Simulation summary

When LuTaO4 (M'-type fergusonite, P2/a, P2/c) is measured, the electronic permittivity is 4.18 (ceramic, 300 K, infrared reflectivity fit).
Q: What does GGA-PBEsol give for fergusonite lutetium tantalate (C2/c, No. 15)?
A: The minimum optical phonon frequency ω_min at the Γ point (imaginary modes negative) is 102.5 1/cm, the average electronic part of the relative permittivity is 4.822 and the polarization-averaged long-wavelength refractive index is 2.196.

Task: estimate the HSE result for Zr3Ga5 (Pmmm).
Answer: minimum optical phonon frequency ω_min at the Γ point (imaginary modes negative) 92.76 1/cm

Task: estimate the HSE result for tetragonal cadmium thioaluminate (CdAl2S4) (P-42m, No. 111) (in the MgAl2S4 lattice).
Answer: minimum optical phonon frequency ω_min at the Γ point (imaginary modes negative) 86.07 1/cm

Task: estimate the GGA-PBEsol result for fluorite-type titanium hydride ([110] axis strained uniaxially by -1%).
Answer: minimum optical phonon frequency ω_min at the Γ point (imaginary modes negative) 1136 1/cm